First-principles data

EAM (force field) gives χ-WCo$_3$ ((0001)-plane biaxial strain: -3%) (remark: without LO-TO splitting) a highest phonon wavenumber at q = 0 (without LO–TO splitting) of 329 cm-1. r2SCAN+rVV10 predicts that MgAl$_2$Se$_2$S$_2$ [#166] (remark: without LO-TO splitting) has a highest phonon wavenumber at q = 0 (without LO–TO splitting) of 584 cm-1. DFT (PBEsol) gives CoPt$_3$ [#221] (sheared by +3.6% between the [110] and [001] axes) (remark: without LO-TO splitting) a highest phonon wavenumber at q = 0 (without LO–TO splitting) of 211 cm-1. When YVO4 (I41/amd) at ambient pressure is measured, the highest zone-centre phonon is 891 cm⁻¹ (powder, FT-Raman). DFT (r2SCAN) predicts that YVO$_4$ (yttrium vanadate) [#141] (P = 6 GPa) (remark: without LO-TO splitting) has a highest phonon wavenumber at q = 0 (without LO–TO splitting) of 948 cm-1. DFT (PBEsol) predicts that ZrMoN [#129] (remark: without LO-TO splitting) has a highest phonon wavenumber at q = 0 (without LO–TO splitting) of 566 cm-1. r2SCAN+rVV10 gives elpasolite Cs2NaYBr6 [Fm-3m] (remark: has imaginary modes; without LO-TO splitting) a highest phonon wavenumber at q = 0 (without LO–TO splitting) of 207 cm-1. HSE06+D3 predicts that ZrS$_2$Br$_2$ [#12] (remark: without LO-TO splitting) has a highest phonon wavenumber at q = 0 (without LO–TO splitting) of 576 cm-1. DFT (r2SCAN) gives Rb$_3$PtH$_5$ [#127] (remark: without LO-TO splitting) a highest phonon wavenumber at q = 0 (without LO–TO splitting) of 2099 cm-1. HSE12s+SOC gives Cs$_2$Al$_2$P$_2$S [#12] (+2% biaxial strain in (001), no Poisson relaxation) (remark: without LO-TO splitting) a highest phonon wavenumber at q = 0 (without LO–TO splitting) of 425 cm-1. DFT (LDA) gives RbAlPH [P63mc] (-1.5% biaxial strain in the (0001) plane) (remark: without LO-TO splitting) a highest phonon wavenumber at q = 0 (without LO–TO splitting) of 1689 cm-1. DFT (PBEsol) gives LuAgF4 [P4/mmm] (remark: without LO-TO splitting) a highest phonon wavenumber at q = 0 (without LO–TO splitting) of 426 cm-1. DFT (r2SCAN) predicts that FeSi$_2$ (iron disilicide) [#123] (ε_[001] = +1%, uniaxial) (remark: without LO-TO splitting) has a highest phonon wavenumber at q = 0 (without LO–TO splitting) of 540 cm-1. MACE-MPA-0 (machine-learned potential) gives HfRu2B2 [I4/mmm] (remark: without LO-TO splitting) a highest phonon wavenumber at q = 0 (without LO–TO splitting) of 508 cm-1. hybrid DFT (HSE06) gives AgMgSn [#107] (remark: doubtful: it relaxed to a cell whose proportions differ from the given one's by over 8%; without LO-TO splitting) a highest phonon wavenumber at q = 0 (without LO–TO splitting) of 182 cm-1. r2SCAN+rVV10 predicts that Sn$_3$S [#25] (remark: has imaginary modes; without LO-TO splitting) has a highest phonon wavenumber at q = 0 (without LO–TO splitting) of 196 cm-1. PET-OMat-S (machine-learned potential) gives Nb$_3$IrRu$_2$ [#123] (remark: without LO-TO splitting) a highest phonon wavenumber at q = 0 (without LO–TO splitting) of 210 cm-1. DFT (r2SCAN) predicts that perovskite PrRhO$_3$ (remark: without LO-TO splitting) has a highest phonon wavenumber at q = 0 (without LO–TO splitting) of 613 cm-1. HSE12 gives MoPt$_4$ [#87] (remark: without LO-TO splitting) a highest phonon wavenumber at q = 0 (without LO–TO splitting) of 179 cm-1. DFT (r2SCAN) predicts that ordered InP$_{0.875}$As$_{0.125}$ [#156] (remark: without LO-TO splitting) has a highest phonon wavenumber at q = 0 (without LO–TO splitting) of 336 cm-1. DFT (r2SCAN) gives Cd$_3$MgS$_2$Te$_2$ [#160] (remark: without LO-TO splitting) a highest phonon wavenumber at q = 0 (without LO–TO splitting) of 364 cm-1. r2SCAN+U predicts that Mg$_2$NiO$_3$ [#12] (remark: without LO-TO splitting) has a highest phonon wavenumber at q = 0 (without LO–TO splitting) of 575 cm-1. r2SCAN+U gives CaMn(SO$_4$)$_2$ [#12] (remark: has imaginary modes; without LO-TO splitting) a highest phonon wavenumber at q = 0 (without LO–TO splitting) of 1243 cm-1. PET-OMat-S (machine-learned potential) predicts that CoPt$_3$Ni$_4$ [#44] (remark: without LO-TO splitting) has a highest phonon wavenumber at q = 0 (without LO–TO splitting) of 244 cm-1. DFT (r2SCAN) gives Li$_4$RaSb$_2$ [#166] ((0001)-plane biaxial strain: +0.5%) (remark: without LO-TO splitting) a highest phonon wavenumber at q = 0 (without LO–TO splitting) of 351 cm-1. r2SCAN+rVV10 gives CH$_3$NH$_3$AsO$_2$·H$_2$O [#4] (remark: without LO-TO splitting) a highest phonon wavenumber at q = 0 (without LO–TO splitting) of 3372 cm-1. DFT (r2SCAN) predicts that ScZrRhCu [#216] (P = 3 GPa) (remark: without LO-TO splitting) has a highest phonon wavenumber at q = 0 (without LO–TO splitting) of 239 cm-1. DFT (r2SCAN) predicts that Zn$_3$Ta$_2$O$_8$ [#15] (remark: without LO-TO splitting) has a highest phonon wavenumber at q = 0 (without LO–TO splitting) of 823 cm-1. optB88-vdW gives In$_2$CdF$_4$ [#139] ((001)-plane biaxial strain: +3.6%) (remark: without LO-TO splitting) a highest phonon wavenumber at q = 0 (without LO–TO splitting) of 342 cm-1. DFT (r2SCAN) predicts that Mg$_3$Cd$_2$HgTe$_6$ [#156] (remark: without LO-TO splitting) has a highest phonon wavenumber at q = 0 (without LO–TO splitting) of 274 cm-1. HSE06+D3(BJ) gives GaBiSe [#11] (remark: without LO-TO splitting) a highest phonon wavenumber at q = 0 (without LO–TO splitting) of 267 cm-1. MACE-MPA-0 (machine-learned potential) gives Ni$_3$SnN [#221] (+3% biaxial strain in (111), no Poisson relaxation) (remark: without LO-TO splitting) a highest phonon wavenumber at q = 0 (without LO–TO splitting) of 338 cm-1. r2SCAN+D3(BJ) predicts that calcium metagermanate perovskite [#62] (remark: without LO-TO splitting) has a highest phonon wavenumber at q = 0 (without LO–TO splitting) of 807 cm-1.